orthorhombic L-cysteine (C₃H₇NO₂S) by r2SCAN+rVV10 -> formation energy from the elements -0.5 eV atom⁻¹; vs experiment: formation enthalpy -534 kJ/mol, or -0.395 eV per atom
monoclinic Ba₈Ru₃N₈ (space group C2/m), 99Ru Mössbauer parameters by DFT (r2SCAN) -> mean IS (vs. metallic Ru) 0.36 mm/s
tetragonal Cs₂Th(AsO₄)₂ (space group I4₁/amd) by r2SCAN shifted to the HSE06 gap -> photon energy at which the direct absorption coefficient reaches 1 μm⁻¹ 5.96 eV, calculated absorption onset relative to the band gap 0.59 eV, photon energy at which the direct absorption coefficient reaches 10 μm⁻¹ 6.96 eV, absorption coefficient at 589 nm from direct transitions 0.00 per μm, ideal solar cell efficiency η (thickness L = 0.5 μm, direct absorption) 0.0 %
tetragonal V₃Mo₅ (space group P4/mmm), at 12 GPa by r2SCAN+rVV10 (remark: doubtful: the average over energy may be far from the value at the Fermi level itself, and can even change the other way) -> DOS near E_F (about ±0.2 eV) 0.515 states/eV per atom